| Crystal | Space group | Case | Theory | Remark | Result | expt. |
|---|---|---|---|---|---|---|
| rhombohedral silver bismuth selenide | - | - | r²SCAN | - | ΔE_hull 0.0 meV atom⁻¹; atomisation energy per atom 2.87 eV atom⁻¹; ρ 7.93 g cm⁻³; formation enthalpy with spin-orbit coupling -0.258 eV atom⁻¹ | AgBiSe2 (P-3m1): density = 7.95 g/cm³ (300 K, X-ray density), formation enthalpy = -94.1 kJ/mol (298 K, EMF) |
| WMoO4 | No. 2 | temperature: 300, mass of: W, mass: 96.0 | Boltzmann equation in the hybrid HSE06, with W's mass set to 96 | without scattering by spins | lattice thermal conductivity along the b axis at 300 K from the Boltzmann transport equation in HSE06 with the atomic mass of one element changed 32.62 W/(m K); c-axis lattice thermal conductivity κ_l at T = 300 K from Boltzmann transport with the HSE06 hybrid functional and a modified mass for one element 40.48 W/(m K) | - |
| aluminum sulfide (Al2S3) | No. 36 | - | r²SCAN and r²SCAN+rVV10 | - | ε(0) 9.0 | - |
| Si2CN4(100) (Aea2) with a NaI(100) (Fm-3m) overlayer | - | - | r²SCAN+rVV10 with HSE06 band edges | - | VBO (NaI − Si2CN4) 0.573 eV; CBO (NaI − Si2CN4) -0.727 eV | - |
| titanium pyroarsenate (TiAs2O7) | No. 15 | electron transport | HSE06 + spin-orbit coupling | - | (S²σ/τ)_max at T = 300 K 11 ×10¹⁰ W/(m K² s); (S²σ/τ)_max at T = 600 K 21 ×10¹⁰ W/(m K² s); (S²σ/τ)_max at T = 900 K 24 ×10¹⁰ W/(m K² s) | - |
| C3H12F3N | No. 62 | - | r²SCAN+rVV10 | - | effective electron mass in the b direction 0.92 m_0; electron effective mass along c 0.97 m_0; conduction-band effective mass along a 1.6 m_0 | - |
| Sr2TeI2 | P-3m1 | -1% biaxial strain in the (0001) plane | DFT-LDA | without LO-TO splitting | maximum zone-center phonon frequency (no LO-TO splitting) 159 1/cm | - |
| Ti2MoB2 | No. 127 | - | r²SCAN | - | unscreened intraband plasma energy 5.09 eV; smallest principal Drude plasma energy ħω_p 4.18 eV; ħω of the lowest plasmon 21.89 eV; absorptance averaged over the solar spectrum in the opaque limit 43 %; daylight transmittance of a 10 nm film 23 %; hyperbolic bandwidth 0.00 eV | - |
| film of SiO2(001) (P4_32_12) on Cu2ZnSnS4(001) (I-4) | - | - | r²SCAN+rVV10 | - | minimum distance across the interface d_min 1.93 Å; interfacial dipole shift 1.41 eV | - |
| P-4m2 AlGaAs2(100) [zincblende (110)] on Fd-3m Ge(110) | - | - | r²SCAN+rVV10 with HSE06 band edges | not checked against measurements | VBO (AlGaAs2 − Ge) -0.97 eV; CBO (AlGaAs2 − Ge) 0.11 eV | - |
| InSbS2 | R-3m | - | HSE | - | computed band gap 0.00 eV | - |
| MnTi2GeO6 | No. 147 | - | r²SCAN+U | - | computed minimum direct energy gap 2.51 eV | - |
| Bi2OSe2 | No. 36 | - | r²SCAN shifted to the HSE06 gap + spin-orbit coupling | - | long-wavelength refractive index 3.75; ε_∞ 14.1; index of refraction n for 589 nm light 4.63; static electronic birefringence 0.411; birefringence Δn at 589 nm 1.043; E_onset (direct absorption, α = 1/μm) 1.23 eV | - |
| Ag2Cd2InGa | No. 6 | +2.4% isotropic strain within the (001) plane | r²SCAN | - | longest Cd bond length in the first coordination shell 3.492 Å; strain along the (001) plane normal -1.905 % | - |
| LiNpO2(PO4) | No. 2 | - | r²SCAN+U | - | main component V_zz of the EFG tensor at Li 0.074 ×10²¹ V/m²; EFG asymmetry parameter η at the Li site 0.97; magnitude of C_Q(Li) 0.072 MHz; highest Li NQR frequency 0.041 MHz; main component V_zz of the EFG tensor at P -0.42 ×10²¹ V/m²; EFG asymmetry parameter η at the P site 0.63 | - |
| MgIrIn | No. 70 | - | r²SCAN | - | imaginary part of the dielectric constant due to interband transitions at 3 eV 9.2; imaginary part of the dielectric constant due to interband transitions at 5 eV 9.8 | - |
| Sr2P2S6 | No. 14 | Vac_P center | r²SCAN with HSE06 band edges | further charges may be stable | E_ZPL (electron capture, initial charge 0) 2.25 eV; lattice relaxation energy for electron capture by the 0 charge state 1.33 eV; average phonon energy ⟨ħω⟩ for electron trapping at a defect of charge 0 22 meV; classical barrier for nonradiative electron capture in the 0 charge state 0.16 eV; photoluminescence peak energy for radiative recombination of a conduction-band electron with the defect in charge state 0 0.93 eV; emission bandwidth at 300 K for electron capture by a center of charge 0 0.64 eV | - |
| RbK2YbV2O8 | P-3m1 | - | r²SCAN | - | absolute value of the spin moment μ_S at the Yb site (SOC included) 0.86 μB; total spin moment (SOC included) 0.91 μB per formula unit | - |
| Ca2FeN2 | No. 12 | at 300 kelvin | r²SCAN | - | upper cut-off frequency enclosing 50% of the integrated spectral thermal conductivity κ(ω) for 100 nm grains 101 1/cm; upper cut-off frequency enclosing 90% of the integrated spectral thermal conductivity κ(ω) for 100 nm grains 212 1/cm | - |
| La2Pt4GeSi3 | No. 115 | - | r²SCAN | - | ħω_p 4.52 eV; v_F,rms 5.54 ×10⁵ m/s; ρλ 14.1 ×10⁻¹⁶ Ω m²; ħω_p,min 2.12 eV; ω_p,max 5.33 eV; resistivity–mean free path product along the best axis 10.3 ×10⁻¹⁶ Ω m² | - |
| h-boron nitride | - | C_N center | r²SCAN+rVV10 with HSE06 band edges | further charges may be stable; The perfect crystal gains by a distortion that a defect or a carrier set off in another calculation, so it is probably unstable at 0 K, and these numbers are for the undistorted form | transition level ε(−/0) measured from the VBM 2.46 eV; transition level ε(−/0) measured down from the CBM 2.41 eV | - |
| Ti2Co | I4/mmm | +2.4% uniaxial strain along [110] | HSE | - | near-Fermi-level density of states (DOS, window half-width ≈ 0.2 eV) 0.532 states/eV per atom; near-E_F spin polarization 17.78 %; maximum spin magnetic moment on a single atom 1.684 μB; energy difference ΔE with respect to the unstrained lattice 5.111 meV atom⁻¹; axial stress under uniaxial loading (tensile positive) 4.537 GPa | - |
| ScRh2Al(111) surface | No. 225 | terminated by Sc over Rh and, on the other side, terminated by Rh over Al | r²SCAN | - | avg. surface energy γ_s 2.32 J/m2; average of the principal surface stresses (mean of both faces, tension positive) 2.7 N/m | - |
| WRh5 | No. 189 | Rh_W[0] center, 36-atom host supercell | optB86b-vdW | - | near-Fermi-level density of states (DOS, window half-width ≈ 0.4 eV) 1.129 states/eV per atom | - |
| WO(PO4) | No. 33 | - | r²SCAN+U | - | main component V_zz of the EFG tensor at W -3.17 ×10²¹ V/m²; EFG asymmetry parameter η at the W site 0.36; main component V_zz of the EFG tensor at P -0.83 ×10²¹ V/m²; EFG asymmetry parameter η at the P site 0.76 | - |
| CsTl2F3 | No. 26 | - | r²SCAN+rVV10 | - | electron effective mass parallel to the layers 0.36 m_0; density-of-states mass of conduction electrons 0.91 m_0; N_c at 300 K 2.2e+19 per cm³; energy separation to the next conduction band 0.58 eV; m_h 1.3 m_0; in-plane hole effective mass m*_h,∥ 0.95 m_0 | - |
| Rb2NaLiBr4 | No. 99 | - | DFT-LDA | - | computed band gap 3.17 eV | - |
| rock-salt lithium bromide | No. 225 | - | PET-OMat (a learned potential that was trained on PBE), at its own relaxed structure and not DFT's | - | V/N 20.9 Å³ per atom | volume = 20.81 Å³/atom (diffraction) |
| LaSmCr2O8 | No. 119 | - | r²SCAN+U | - | net non-4f magnetic moment 0.00 μB per formula unit | - |
| U6Co | No. 140 | - | r²SCAN | - | main component V_zz of the EFG tensor at Co 3.28 ×10²¹ V/m²; EFG asymmetry parameter η at the Co site 0.81; magnitude of C_Q(Co) 33.3 MHz; highest Co NQR frequency 6.63 MHz | - |
| La2NiPdN | No. 123 | - | r²SCAN | - | shear modulus of elasticity 34.4 GPa; modulus of elasticity 93.0 GPa; Poisson's ratio 0.35; ρ 7.67 g cm⁻³; incompressibility K 103 GPa; elastic anisotropy (universal index) 0.74 | - |
| Cd4SSeTe2 | No. 160 | - | Stillinger-Weber (force field) | without LO-TO splitting | maximum zone-center phonon frequency (no LO-TO splitting) 343 1/cm | - |